At the PET-OMAD-S+D3(BJ) (machine-learned potential) level, M-type lutetium orthotantalate (No. 15) shows a mean atomic volume of 11.6 Å³ per atom. Measurements on LuTaO4 (P2/c) find a volume of 11.92 Å³/atom (diffraction). At the r2SCAN+D3(BJ) level, indium sesquitelluride (In2Te3) (No. 36) (+0.5% biaxial strain in the (001) plane) shows a mean atomic volume of 34.3 Å³ per atom. Experiment gives unstrained In2Te3 (F-43m) a volume of 35.18 Å³/atom (diffraction). At the PET-OMAD-S (machine-learned potential) level, In2Ag3Au3Sb2 (P21/m) (2 + 2 superlattice) (remark: doubtful: it relaxed to a cell whose proportions differ from the given one's by over 8%) shows a mean atomic volume of 20.3 Å³ per atom. At the r²SCAN level, Pd3 Pt3 Rh2 (No. 47) shows a mean atomic volume of 14.8 Å³ per atom. At the r²SCAN level, B2 Ir1 Os4 Re1 Sc2 (No. 127) shows a mean atomic volume of 13.5 Å³ per atom. According to HSEsol, Ba3 Hf1 O6 Sr1 (No. 167) has a mean atomic volume of 17.1 Å³ per atom. At the MACE-MPA-0 (machine-learned potential) level, Co1 Ir1 La1 (No. 74) shows a mean atomic volume of 18.0 Å³ per atom. At the r²SCAN level, Ag1 C2 Ca1 O6 (No. 15) shows a mean atomic volume of 12.3 Å³ per atom. According to HISS, Al1 Au1 Ni2 (No. 123) has a mean atomic volume of 12.6 Å³ per atom. According to r²SCAN, La7 N5 P1 (No. 63) has a mean atomic volume of 20.7 Å³ per atom. At the r²SCAN level, Ca2AgGe2 (C2/m) shows a mean atomic volume of 22.9 Å³ per atom. According to r2SCAN+rVV10, platinous sulfide (PtS) (No. 166) has a mean atomic volume of 18.8 Å³ per atom. Experiment gives PtS (P42/mmc) a volume of 18.36 Å³/atom (diffraction). At the r²SCAN level, Ba2YAg5S6 (C2/m) shows a mean atomic volume of 23.3 Å³ per atom. At the r2SCAN+rVV10 level, Am1 Br5 Cs2 (No. 62) shows a mean atomic volume of 39.1 Å³ per atom. At the EAM (force field) level, Ni3 Pd3 Ti2 (No. 21) shows a mean atomic volume of 14.3 Å³ per atom. According to HSE, Ba2 Ir1 O4 (No. 139) (+1% biaxial strain in the (110) plane) has a mean atomic volume of 15.3 Å³ per atom. According to r2SCAN+D3(BJ), C18H8N4Te2 (C2/m) (at 1 GPa) has a mean atomic volume of 10.3 Å³ per atom. According to TM, Sn2 Sr1 Te3 (No. 164) has a mean atomic volume of 33.3 Å³ per atom. According to r²SCAN, Sr4Hf3O10 (I4/mmm) has a mean atomic volume of 14.5 Å³ per atom. According to r²SCAN, a random alloy of Ca0.75Sr0.25Rh2Ge2 (I4/mmm) has a mean atomic volume of 18.1 Å³ per atom. According to r2SCAN+rVV10, Fr1 Li1 Te2 Zn1 (No. 119) has a mean atomic volume of 31.5 Å³ per atom. According to r²SCAN, Li1 S8 (No. 5) has a mean atomic volume of 21.9 Å³ per atom. According to r2SCAN+D3(BJ)-ATM, Hf1 Pd1 Pt1 Zn1 (No. 216) has a mean atomic volume of 16.0 Å³ per atom. At the r²SCAN level, Ag2 F6 Sn1 (No. 14) shows a mean atomic volume of 16.6 Å³ per atom.